Compound & Space group & Case & observed & Theory & Calculated bandgap [eV] \\
\hline
2H-copper aluminum oxide & P6$_3$/mmc & - & - & HSE06 hybrid DFT & 3.50 \\
Ba$_4$SrO$_5$ & I4/m & +2.25% shear deformation between [110] and [001] & - & DFT-LDA & 2.02 \\
Rb3Ti3O(PO4)3(P2O7) & Pca21 & on the r2SCAN structure & band gap 3.54 eV (orthorhombic, UV-Vis diffuse reflectance) & HSE06 hybrid DFT & 4.34 \\
ZnTiMoO$_6$ & R3 & - & - & r²SCANh & 4.18 \\
BaMg2Pb3S6 & C2/m & - & - & DFT (PBEsol) & 1.01 \\
AuAsTe & P-1 & - & - & HSE06 hybrid DFT & 0.00 \\
Ba$_2$GeP$_2$ & P2$_1$/c & - & - & r²SCAN+rVV10 & 0.66 \\
MgY$_2$S$_3$ & I4/mmm & (110) facet, 10.7 Å thin film & - & HSE03 & 0.00 \\
SnSe2 & Pa-3 & - & SnSe2 (P-3m1): band gap 1.05 eV (approximate value) & HSE06 hybrid DFT & 0.00 \\
Cu$_8$Au & I4/mmm & - & - & r2SCAN meta-GGA & 0.00 \\
RbLuSiS$_4$ & Pnma & - & - & HSE06 hybrid DFT & 3.66 \\
AgMgInSe$_3$ & C222$_1$ & - & - & HSE06 hybrid DFT & 1.72 \\